formula, symmetry, case, method, remark, result, experiment
Hf3ZnO, "Cmcm, no. 63", -, DFT-r2SCAN, -, average imaginary part of the interband relative permittivity (800–2500 nm) 23, -
LuNi2O4, Fd-3m, -, r2SCAN+U, -, minimum nickel–oxygen bond distance d_min 2.03 Å; minimum lutetium–oxygen bond distance d_min 2.08 Å, -
BaTi5O11, "P21/c, no. 14", -, HSE06+D3, -, ΔEf -3.25 eV atom⁻¹, -
LiTmSiO4, "Pnma, no. 62", -, DFT-r2SCAN, -, B/G 1.78; longitudinal speed of sound 5.61 km s⁻¹; sound velocity vT (shear mode) 3.18 km s⁻¹; mean sound speed 3.54 km s⁻¹; T_Debye 465 K; minimum lattice thermal conductivity 1.3 W/(m·K), -
monoclinic HfO2, "P21/c, no. 14", -, DFT-r2SCAN, -, ΔEf -3.80 eV atom⁻¹, "formation enthalpy -1145 kJ/mol (298 K, Barin thermochemical tables)"
Ni4(PO4)3, "I-42d, no. 122", -, r2SCAN+U, -, volume 10.2 Å3/atom, -
Bi3IrS6, "P21/m, no. 11", -, r2SCAN+rVV10, -, calculated smallest direct gap including spin–orbit coupling (SOC) 0.81 eV, -
BaMg2Al2N4, Cm, -, DFT-r2SCAN, -, volume 12.8 Å3/atom, -
SrMg5Au2, Immm, -, DFT-r2SCAN, -, bulk modulus B0 47 GPa, -
Sm2Ir3PdSi4, "P-4m2, no. 115", -, HSEsol, -, electronic DOS in a window of about ±0.2 eV centered on the Fermi energy 0.405 states/eV per atom; spin polarisation near the Fermi level 9.46 %; max. atomic spin moment ms 5.119 Bohr magnetons, -
YAu6Sn, "C2/m, no. 12", -, DFT-r2SCAN, "metallic, and in good metals electrons carry most of the heat", B/G 6.28; longitudinal speed of sound 2.98 km s⁻¹; sound velocity vT (shear mode) 1.08 km s⁻¹; mean sound speed 1.22 km s⁻¹; T_Debye 136 K; minimum lattice thermal conductivity 0.40 W/(m·K), -
MnCo8, I4/mmm, -, DFT-r2SCAN, -, mean E_vac for a set of vacancies 1.80 eV, -
Y4MgCo, F-43m, -, DFT-r2SCAN, -, Co quadrupolar coupling constant CQ (absolute value) 54.5 MHz; highest ν_NQR(Co) 11.7 MHz, -
Ti3Cu4Si2, P-62m, -, DFT-r2SCAN, -, bulk modulus B0 161 GPa, -
C16H15NO3S2, "P-1, no. 2", -, r2SCAN+rVV10, -, hole effective mass along the a axis 2.7 m_0, -
Y3CuAs2O2, "P21/m, no. 11", -, r2SCAN+rVV10, -, ΔEf -2.34 eV atom⁻¹, -
La6RhO12, "R-3, no. 148", evaluated at temperature T = 300 K, DFT-r2SCAN, -, phonon thermal conductivity along the a axis 3.3 W/(m·K); LTC along the b-axis 3.3 W/(m·K); c-axis lattice thermal conductivity 4.2 W/(m·K), -
Fe2CoP6, "P-1, no. 2", -, DFT-r2SCAN, -, net magnetic moment μ 0.00 μB/atom, -
Cs2CuCl7, "I4/mmm, no. 139", -, r2SCAN+rVV10, -, volume 28.4 Å3/atom, -
ordered Hf0.75Ti0.25O2, "I-42m, no. 121", "Ni dopant on a Hf site, Wyck. 4d, x/a = 0, y/b = 0.5, z/c = 0.25", r2SCAN with HSE06 band edges, -, unpaired-spin count for q = +3 3; unpaired-spin count for q = 0 0.00; unpaired-spin count for q = -1 3; unpaired-spin count for q = -2 2; unpaired-spin count for q = -3 3, -
Ba5(BO3)3(CN), "C2221, no. 20", -, DFT-r2SCAN, -, one-dimensional rms displacement of Ba atoms at 298 K 0.101 Å; one-dimensional rms displacement of B atoms at 298 K 0.095 Å; one-dimensional rms displacement of C atoms at 298 K 0.167 Å; one-dimensional rms displacement of O atoms at 298 K 0.118 Å; one-dimensional rms displacement of N atoms at 298 K 0.177 Å, -
SrSn3Te4, "Pm, no. 6", -, r2SCAN+rVV10, -, volume 33.5 Å3/atom, -
β-Zn2P2O7, -, "Eu dopant on a Zn site, growth conditions giving the lowest defect formation energy", r2SCAN with HSE06 band edges, -, defect formation enthalpy with the Fermi energy at midgap 1.17 eV, -
RbSi3BO8, "C2, no. 5", -, DFT-r2SCAN, -, mean atoms-in-molecules (AIM) charge on Rb 0.90 e; mean atoms-in-molecules (AIM) charge on Si 3.35 e; mean atoms-in-molecules (AIM) charge on B 2.47 e; mean atoms-in-molecules (AIM) charge on O -1.68 e, -